Q: What does OFR2 give for KRhSe2 (P-3m1)?
A: The volume is 22.6 Å³ per atom.

Q: What does r2SCAN+rVV10 give for C5H4N4O (C2/c)?
A: The volume is 9.6 Å³ per atom.
In the lab, it shows a volume of 9.99 Å³/atom (123 K, diffraction).

Task: estimate the r2SCAN+rVV10 result for triclinic C14H8O2N2Br2 (P-1).
Answer: volume 10.8 Å³ per atom
Experiment gives it a volume of 11.17 Å³/atom (153 K, diffraction).

Q: What does rev-vdW-DF2 give for triclinic InSeCl7 (P1) (P = 3 GPa)?
A: The volume is 24.3 Å³ per atom.

Q: What does r²SCAN give for K2Cd3F8 (R-3m)?
A: The volume is 18.3 Å³ per atom.

Task: estimate the r²SCAN result for tetragonal Cd5S3Se2 (I-4m2) (-1% [001] uniaxial strain).
Answer: volume 26.7 Å³ per atom

Task: estimate the r²SCAN result for monoclinic Ca3Th2ZrN6 (C2/m).
Answer: volume 15.7 Å³ per atom

Task: estimate the r²SCAN result for rhombohedral MgLa2SnO6 (R-3) (+1.6% [0001] uniaxial strain).
Answer: volume 13.0 Å³ per atom

Q: What does GGA-PBEsol give for cubic NiAuSn (F-43m)?
A: The volume is 18.9 Å³ per atom.

Task: estimate the LDA result for cubic Cr4PdAlS8 (F-43m) (magnetic configuration: parallel).
Answer: volume 16.7 Å³ per atom

Q: What does SevenNet-0 (machine-learned potential) give for cubic BaTeF6 (Fm-3m)?
A: The volume is 26.0 Å³ per atom.
Experimentally, BaTeF6 (Fdd2) has a volume of 16.11 Å³/atom (diffraction).

Q: What does r²SCAN give for triclinic Ag3Hf2F14 (P-1)?
A: The volume is 14.8 Å³ per atom.
In experiments on Ag3Hf2F14 (C2/m), the volume is 14.76 Å³/atom (diffraction).

Task: estimate the r²SCAN result for CaMn2C2 (I4/mmm).
Answer: volume 12.4 Å³ per atom

Q: What does r²SCAN give for hexagonal SrAg3Si2 (P6/mmm)?
A: The volume is 20.1 Å³ per atom.

Task: estimate the GGA-PBEsol result for Pt2Ag (P2/m).
Answer: volume 15.4 Å³ per atom

Task: estimate the r2SCAN+U result for triclinic Cd2MnPaO6 (P-1).
Answer: volume 13.3 Å³ per atom

Task: estimate the r2SCAN+rVV10 result for monoclinic Cs3CeEr2S6 (C2/m).
Answer: volume 29.1 Å³ per atom

Task: estimate the r2SCAN+U result for orthorhombic KNiPO4 (Pna2_1).
Answer: volume 14.0 Å³ per atom
Experiment gives it a volume of 14.12 Å³/atom (diffraction).

Task: estimate the r2SCAN+rVV10 result for orthorhombic K2InCl3 (Pmmn).
Answer: volume 30.4 Å³ per atom

Task: estimate the r2SCAN+rVV10 result for monoclinic Na2SbBr5 (C2).
Answer: volume 31.2 Å³ per atom

Task: estimate the GGA-PBEsol result for Cu2CaGeS2Te2 (Fmm2).
Answer: volume 23.5 Å³ per atom

Task: estimate the SevenNet-0 (machine-learned potential) result for YNb2O6 (C2/m).
Answer: volume 14.0 Å³ per atom

Task: estimate the r2SCAN+U result for Sr2La6Cu3TiO16 (Cmmm).
Answer: volume 13.6 Å³ per atom

Q: What does r2SCAN+U give for rhombohedral In3MoO6 (R3)?
A: The volume is 12.6 Å³ per atom.

Task: estimate the r²SCAN result for monoclinic ScMg3Pd6 (P2_1/m).
Answer: volume 15.8 Å³ per atom

Task: estimate the r2SCAN+rVV10 result for orthorhombic Cs2RbAgBr5 (Cmc2_1).
Answer: volume 36.5 Å³ per atom

Task: estimate the r²SCAN result for HfAu2 (I4/mmm).
Answer: volume 18.4 Å³ per atom

Q: What does r²SCAN give for a random alloy of Gd2Ti1.75Sn0.25O7 (Fd-3m)?
A: The volume is 12.1 Å³ per atom.

Q: What does PET-OMat-S (machine-learned potential) give for monoclinic AgAs2 (P2_1/c)?
A: The volume is 23.5 Å³ per atom.

Q: What does r2SCAN-L give for K2PdS2 (Cmc21)?
A: The volume is 24.9 Å³ per atom.

Task: estimate the CHGNet 0.3.0 (machine-learned potential) result for cubic CsPbCl3 (+1% biaxial strain parallel to (001)).
Answer: volume 38.5 Å³ per atom
Experimentally, unstrained CsPbCl3 (Pm-3m) has a volume of 35.22 Å³/atom (diffraction).

Q: What does EAM (force field) give for rhombohedral MgTi3Cu4 (R-3m)?
A: The volume is 15.5 Å³ per atom.